{"compound": "Pt-Li compound PtLi7", "space_group": "Fm-3m, cubic", "method": "DFT-PBEsol", "calculated band gap [eV]": 0.0}
{"compound": "Cu-Ga compound Cu6Ga", "space_group": "R-3m, rhombohedral", "method": "DFT-r2SCAN", "calculated band gap [eV]": 0.0}
{"compound": "Ba2NiTiO5", "space_group": "P4/mmm", "method": "DFT-HSE06", "calculated band gap [eV]": 3.2}
{"compound": "Ba4MgTe5 (barium magnesium telluride)", "space_group": "R-3m, rhombohedral", "method": "DSH", "calculated band gap [eV]": 2.5}
{"compound": "Sn2Si (tin silicide)", "space_group": "Imm2, orthorhombic", "method": "DFT-r2SCAN", "calculated band gap [eV]": 0.3}
{"compound": "Ta-Ni compound Ta7Ni", "space_group": "I4/mmm, tetragonal", "method": "LAK", "calculated band gap [eV]": 0.0}
{"compound": "CeRu2P2 (cerium ruthenium phosphide)", "space_group": "I4/mmm, tetragonal", "system": "(100) slab, 6.0 Å film", "method": "TASK", "calculated band gap [eV]": 0.0}
{"compound": "RbRa2IrO6 (rubidium radium iridium oxide)", "space_group": "P2_1/c, monoclinic", "method": "DFT-HSE06", "calculated band gap [eV]": 1.1}
{"compound": "SnTi2Te3Se3", "space_group": "P3m1, trigonal", "method": "r²SCAN+D3(BJ)", "calculated band gap [eV]": 0.0}
{"compound": "spinel cadmium chromium selenide", "space_group": "Fd-3m, cubic", "system": "on the r2SCAN structure", "method": "HISS", "calculated band gap [eV]": 1.6, "experimental value": "band gap = 1.16 eV (20 K)"}
{"compound": "Mn-Ga compound MnGa4", "space_group": "Im-3m, cubic", "method": "LDA (VWN)", "remark": "not the ground state", "calculated band gap [eV]": 0.0, "experimental value": "band gap = 0 eV (a metal, no gap)"}
{"compound": "cubic lanthanum gallate", "method": "TPSSh", "calculated band gap [eV]": 4.2, "experimental value": "LaGaO3 (orthorhombic perovskite, Pnma): band gap = 4.4 eV"}
{"compound": "SrBi2S6", "space_group": "P-31m", "method": "DFT-HSE06", "calculated band gap [eV]": 0.7}
{"compound": "HgSbAs", "space_group": "P3m1, trigonal", "method": "r²SCAN+rVV10", "calculated band gap [eV]": 0.0}
{"compound": "LaMnF5 (lanthanum manganese fluoride)", "space_group": "C2/c, monoclinic", "method": "DFT-HSE06", "calculated band gap [eV]": 5.4}
{"compound": "Bi6TeO12", "space_group": "R-3, rhombohedral", "method": "r²SCAN+rVV10", "calculated band gap [eV]": 2.8}
{"compound": "Tl2BiAuCl6", "space_group": "P1", "method": "DFT-HSE06", "calculated band gap [eV]": 3.1}
{"compound": "rock-salt BaTe", "space_group": "Fm-3m", "method": "RS-DDH", "calculated band gap [eV]": 2.6}
{"compound": "Pt2GaSbS2", "space_group": "P21", "method": "DFT-HSE06", "calculated band gap [eV]": 0.4}
{"compound": "M-gadolinium niobate", "system": "+2% uniaxial strain along [010]", "method": "DFT-HSE06", "remark": "doubtful: the k-points may have missed a band edge, or a crossing of bands", "calculated band gap [eV]": 5.2, "experimental value": "unstrained GdNbO4 (monoclinic fergusonite, C2/c): band gap = 4.93 eV (powder, UV-vis diffuse reflectance)"}
{"compound": "ordered Sc0.75Al0.25N", "space_group": "R-3m, rhombohedral", "system": "+1% biaxial strain in the (0001) plane", "method": "DFT-HSE06", "calculated band gap [eV]": 1.2}
{"compound": "scandium phosphate", "space_group": "I4_1/a, tetragonal", "method": "DD-r²SCANH", "calculated band gap [eV]": 7.4, "experimental value": "ScPO4 (I41/amd): band gap = 7.2 eV"}
{"compound": "Fe2Co3Si (iron cobalt silicide)", "space_group": "P-3m1, trigonal", "method": "HSEsol", "calculated band gap [eV]": 0.0}
{"compound": "indium sulfide", "space_group": "R-3c, rhombohedral", "method": "DFT-HSE06", "calculated band gap [eV]": 1.5, "experimental value": "In2S3 (I41/amd): band gap = 2.12 eV (powder, optical characterisation)"}